First-principles data

r²SCAN gives Sb2(AsO4)(PO4) (No. 11) a high-frequency dielectric constant ε∞ (r2SCAN) of 3.59.
PET-MAD-S 1.6 (machine-learned potential) gives TiWO5 (Cc) a lowest Γ-point phonon frequency excluding acoustic modes (imaginary reported as negative) of 91.91 1/cm.
GGA-PBE gives ordered Ta0.5Nb0.5N (No. 187) (on the lattice of TaNbC2) a computed energy band gap of 0.00 eV.
an independent-particle absorption spectrum (r2SCAN+rVV10, shifted to HSE06's gap) gives CaAl4O7 (calcium dialuminate) (No. 15) (gap: HSE06, wavelength: 589, thickness: 500) a Vd of 65.9.
LDA predicts that CuPt-ordered InP0.5As0.5 (No. 160) has a formation energy of -0.21 eV/atom.
GGA-PBEsol gives MoRu9 (No. 187) a density of states N(E) averaged over approximately EF ± 0.2 eV of 0.842 states/eV per atom.
GGA-PBEsol predicts that body-centered cubic vanadium (at 4 GPa) (remark: doubtful) has a ρ(300 K) of 24.2 μΩ-cm. As measured, V (Im-3m) at ambient pressure has a resistivity of 19.6 μΩ cm (electrical conductivity).
r2SCAN+rVV10 gives Pd5Tl3Se2 (No. 139) a mean atomic volume of 20.3 Å3/atom.
r²SCAN predicts that CsNaV2O6 (No. 15) has a theoretical density of 3.51 g/cc, a signed distance to the hull of all other phases (positive above) of 10 meV per atom and a cohesive energy Ec of 5.33 eV/atom.
PET-OMat-S (machine-learned potential) gives zinc-blende BeSe (F-43m) an average lattice thermal conductivity at 300 K of 108.3 W/m·K and a mean phonon thermal conductivity κph at 300 K, excluding phonon-isotope scattering of 265.7 W/m·K.
GW (G0W0 from PBEsol) predicts that half-Heusler lithium zinc nitride (+3% biaxial strain in the (111) plane) (remark: doubtful: a single step from semilocal orbitals may not be sound here) has a computed minimum direct energy gap of 1.093 eV. Experimentally, unstrained LiZnN (F-43m) has a band gap of 1.91 eV (at an unstated temperature).
r2SCAN+rVV10 predicts that monoclinic zirconia (No. 14) has a net spin moment of 0.00 μB/atom.
r²SCAN predicts that MnNi3PtCu (No. 5) has a net spin moment of 1.01 μB/atom.
GGA-PBE predicts that Co9P (P4/m) has a mean atomic volume of 10.8 Å3/atom.
r²SCAN gives ordered Ge0.375Si0.625 (No. 6) a formation energy of 0.02 eV/atom.
GGA-PBE predicts that La5Bi3 (No. 193) has a net spin moment of 0.00 μB/atom.